Simulation summary

hybrid DFT (HSE06) run on defect chalcopyrite In₂Se₄Zn, v_Zn⁰ defect, under -1% of biaxial strain in the (001) plane, 35-atom cell finished: computed widest gap near the Fermi level = 1.422 eV, computed gap between filled and empty levels = 0.000 eV [experiment: undoped In2Se4Zn (defect chalcopyrite, I-4): band gap = 1.82 eV (photoelectric)]
HSE06@PBE run on CsGaO2 (Fd-3m), at 10 GPa finished: computed band gap = 5.61 eV
hybrid DFT (HSE06) run on alpha-LiAlO2 (R-3m) finished: computed band gap = 8.34 eV
vdW-DF3-opt2 run on Ge₂PbS₃ (#36) finished: density = 5.45 g/cm³
PBE+D3(BJ) run on ordered In₀.₅Ga₀.₅S, sheet, two layers, turned 180°, S over Ga finished: binding energy of the two layers = 0.283 J/m²
a learned potential, quasi-harmonic to first order, on a structure that the potential relaxed and DFT didn't run on La (#225) finished: mean linear thermal expansion at 300 K by a learned potential = 4.3 10⁻⁶/K, mean linear thermal expansion from 300 to 1000 K by a learned potential = 4.3 10⁻⁶/K, mean Grüneisen parameter at 300 K by a learned potential = 0.33, thermal pressure coefficient at 300 K by a learned potential = 0.37 MPa/K, thermal expansion along a at 300 K by a learned potential = 4.3 10⁻⁶/K, thermal expansion along b at 300 K by a learned potential = 4.3 10⁻⁶/K [experiment: La (P63/mmc): Grüneisen parameter = 1 (approximate), linear thermal expansion coefficient = 1 10⁻⁶/K (in the basal plane, 293 K); La (α, P63/mmc): linear thermal expansion coefficient = 4.9 10⁻⁶/K (298 K)]
DFT (r2SCAN) run on cubic perovskite F₃NiTl finished: volume = 13.6 Å³/atom
DFT (r2SCAN) run on BiFe₂GdO₆ (#31) finished: density = 8.13 g/cm³, cohesive energy = 5.37 eV/atom
hybrid DFT (HSE06) run on CuF₆Ni₂ (#136) finished: computed least direct gap = 4.08 eV
DFT (r2SCAN) run on VS (Cmcm) finished: volume = 15.7 Å³/atom [experiment: VS (P63/mmc): volume = 14.21 Å³/atom (diffraction)]
DFT (r2SCAN) run on NbSeTa (#129) finished: spin polarisation of the current, negative for the minority spin = 0.0 %, lowest plasma frequency of any direction = 2.41 eV, highest plasma frequency of any direction = 3.39 eV, resistivity times mean free path = 21.0 10⁻¹⁶ Ω m², resistivity times mean free path, along the best axis = 18.3 10⁻¹⁶ Ω m², resistivity times mean free path, along the worst axis = 29.9 10⁻¹⁶ Ω m²
r²SCAN+rVV10 run on BiCsO₈S₂ (#147) finished: volume = 16.6 Å³/atom
DFT-PBEsol run on orthorhombic NaO₃Ta (#62) finished: lattice constant a = 5.532 Å, lattice constant b = 7.787 Å, lattice constant c = 5.471 Å, density = 7.100 g/cm³, mean distance to the nearest neighbour = 2.066 Å, shortest distance between two atoms = 1.982 Å [experiment: a = 3.88 Å (perovskite, slightly distorted cubic, 298 K, pseudocubic cell, on the paper's own axes), density = 7.127 g/cm³ (single crystal)]
r²SCAN+U run on MnO₄Si (#65) finished: computed band gap = 1.42 eV
DFT (r2SCAN) run on AuNb₄ (#69) finished: formation energy = -0.08 eV/atom
DFT (r2SCAN) run on K₄O₄Si (#14) finished: density = 2.62 g/cm³, energy above competing phases = -43 meV/atom, cohesive energy = 4.37 eV/atom